Computed values

We ran DFT (r2SCAN) on zirconium tungstate (Pmn21) and found that its shear modulus is 27.2 GPa, its Young's modulus is 72.9 GPa, its Poisson ratio is 0.34, its density is 4.89 g/cm³, its hydrostatic bulk modulus is 74.8 GPa and its universal anisotropy index is 1.2. In experiments on ZrW2O8 (alpha, cubic, P213), the bulk modulus is 74.5 GPa (300 K, resonant ultrasound). In experiments on ZrW2O8 (cubic, P213), the density is 5210 kg/m³, or 5.21 g/cm³.
We ran DFT (r2SCAN) on Fe4RhIr3 (Pmmm) and found that its shear modulus is 94.6 GPa, its Young's modulus is 252 GPa, its Poisson ratio is 0.33, its density is 14.1 g/cm³, its hydrostatic bulk modulus is 247 GPa and its universal anisotropy index is 2.5.
When Ca2Cu4ZnGe3 (P-4m2) is calculated with DFT (r2SCAN), the shear modulus is 38.6 GPa, the Young's modulus is 101 GPa, the Poisson ratio is 0.31, the density is 6.00 g/cm³, the hydrostatic bulk modulus is 85.9 GPa and the universal anisotropy index is 0.51.
We ran DFT (r2SCAN) on Sc3FeRu4 (P4/mmm) and found that its shear modulus is 70.9 GPa, its Young's modulus is 186 GPa, its Poisson ratio is 0.31, its density is 7.98 g/cm³, its hydrostatic bulk modulus is 164 GPa and its universal anisotropy index is 0.08.